DFT results

Y4Si5Ge3 (C2) was studied in SevenNet-l3i5 (machine-learned potential), where its cell volume per atom equals 20.6 Å3/atom.
Cu4In4Se7S (Imm2) (-3.6% uniaxial strain along [010]) was studied in PET-OMAD-S (machine-learned potential), where its cell volume per atom equals 23.4 Å3/atom.
Rh7VSe36Cl24 (P1) was studied in r²SCAN+rVV10, where its cell volume per atom equals 26.0 Å3/atom.
ScAgS2 (P-421m) was studied in HSE12s, where its cell volume per atom equals 19.4 Å3/atom.
RbHgBiBr3Cl3 (P1) was studied in MS-PBEl, where its cell volume per atom equals 43.5 Å3/atom.
Sr2MnMoO6 (P1) was studied in r²SCAN+U, where its cell volume per atom equals 12.6 Å3/atom. When Sr2MnMoO6 (P21/c) is measured, the volume is 12.81 Å³/atom (diffraction).
Within r2SCAN, Ba2OHI (P-1) (P-1 chemical order, 57% hetero-pairs) is found to have a cell volume per atom of 29.3 Å3/atom.
Gd2MgSiO6 (P21/c) was studied in r2SCAN, where its cell volume per atom equals 10.5 Å3/atom.